formula, symmetry, case, theory, theoretical Eg [eV], lab value
Ge0.75Sn0.25S, Pnma, random alloy, HSE, 1.7, "Ge0.75Sn0.25S (Pnma): band gap = 1.4 eV (nanostructure, diffuse reflectance)"